First-principles data

1. SrPbAlNbO6 [P42/mmc]: DFT (r2SCAN) mean atomic volume 11.9 A^3/atom
2. Mo, +1.6% biaxial strain in the (001) plane: PW91 density of states within about 0.2 eV of the Fermi energy 0.660 states/eV per atom, ⟨v_F⟩ 7.535 10⁵ m/s, ħω_p (directional average) 8.354 eV, ω_p (basal plane) 8.311 eV, free-carrier plasma energy in the c direction 8.440 eV, orientation-averaged ρλ product 6.178 10⁻¹⁶ Ω m²; vs experimental value: Mo (Im-3m): product of resistivity and mean free path 6.2 10⁻¹⁶ Ω m² (film, 295 K, by Fuchs' model, Fuchs-Sondheimer fit of resistivity against thickness); unstrained Mo (Im-3m): plasma energy 7.46 eV (Drude fit by eye to infrared optical constants), plasma energy 5.78 eV (from infrared Drude fit, optical), plasma energy 7.5 eV